DFT results

crystal  space group  system  method  remark  result  measured
tetragonal Au3AsTe4  I-42m, No. 121  (001) plane strained biaxially by +0.75%  DFT (PBEsol)  -  softest optical mode frequency at q = 0 (negative if unstable) 27.08 cm⁻¹  -
monoclinic Y4GeSbSe2  P2/m, No. 10  -  r2SCAN+rVV10  -  Y 4d electron count per atom (filled states) 2.0; Ge 4s electron count per atom (filled states) 1.4; germanium 4s band centre (filled states only, Fermi level at zero) -8.36 eV; Ge 4p electron count per atom (filled states) 3.3; germanium 4p band centre (filled states only, Fermi level at zero) -1.92 eV; Sb 5s electron count per atom (filled states) 1.5  -
monoclinic PdSrGeO5  C2/c, No. 15  -  DFT (r2SCAN)  -  DOS effective mass md* of the conduction band 1.2 m_0; effective DOS Nc (T = 300 K) 3.4e+19 cm⁻³; energy difference between the first and second conduction bands 0.39 eV; hole effective mass mh* 2.2 m_0; mdh* 7.6 m_0; NV (300 K) 5.3e+20 cm⁻³  -
C6H2Br2N2O  P212121  at 4 GPa  SOGGA11  -  mh* (harmonic average over directions) 4.706 m_0  -
monoclinic AgCoLa2  P21/m, No. 11  -  mBEEF  doubtful: it includes the strain energy of another functional's geometry  heat of formation -0.21 eV per atom  -
Ca3Pd8Au  R3m  -  DFT (r2SCAN)  -  minimum Pd–Pd interatomic distance 2.67 Å; distance between the nearest calcium and palladium atoms 3.00 Å; distance between the nearest palladium and gold atoms 3.01 Å  -
tetragonal MoBaO4  I41/amd, No. 141  -  GW (G0W0 from r2SCAN)  -  theoretical Eg 6.62 eV  MoBaO4 (I41/a): optical gap = 4.43 eV (at an unstated temperature, by optical absorption, on a single crystal)
cubic NpTe  Pm-3m, No. 221  -  r2SCAN+rVV10  -  CIE L* 64; a* value 0.00; b* (CIELAB color) -1; C*ab 1  -
cubic CmPt2  Fd-3m, No. 227  -  optB86b-vdW  -  near-Fermi-level density of states (DOS, window half-width ≈ 0.2 eV) 0.484 states/eV per atom; DOS spin polarization near EF -0.42 %; highest spin moment of any atom 6.679 μ_B  -
beryllium telluride (110)/zinc silicon arsenide (110) interface  -  -  hybrid DFT (HSE06)  not checked against measurements  valence-band edge of the film above that of the substrate -0.04 eV; conduction-band edge of the film above that of the substrate 0.65 eV  -
trigonal NpCe2O6  P-3m1, No. 164  -  r2SCAN+U  -  magnitude of the spin contribution to the neptunium magnetic moment in the presence of SOC 2.51 μ_B; net spin magnetisation including spin-orbit coupling 2.86 μB per formula unit  -
cubic Sn3CrBa4O12  Im-3m, No. 229  -  r2SCAN+U  -  electron band mass 10.00 m_0  -
hexagonal Sn3Ir2NiSc3  P-62m, No. 189  -  DFT (r2SCAN)  -  electric field gradient Vzz at Sc 3.62 ×10²¹ V/m²; electric field gradient asymmetry η at the scandium nucleus 0.50; absolute value of the nuclear quadrupole coupling constant of scandium 19.3 MHz; highest NQR transition frequency for Sc 4.02 MHz; electric field gradient Vzz at Ni 4.55 ×10²¹ V/m²; electric field gradient asymmetry η at the nickel nucleus 0.00  -
orthorhombic Ag2V3TiZr6  Pmm2, No. 25  -  DFT (PBEsol)  doubtful  magnetic moment per atom 0.03 μ_B/atom  -
zinc germanium arsenide (110)/NaInS2(10-14) interface  -  -  r2SCAN+rVV10 with HSE06 band edges  -  valence-band edge of the film above that of the substrate 2.14 eV; conduction-band edge of the film above that of the substrate 0.360 eV  -
antiperovskite Ca3SbN  -  -  DFT (r2SCAN)  -  max. polar LO freq. 428 cm⁻¹  -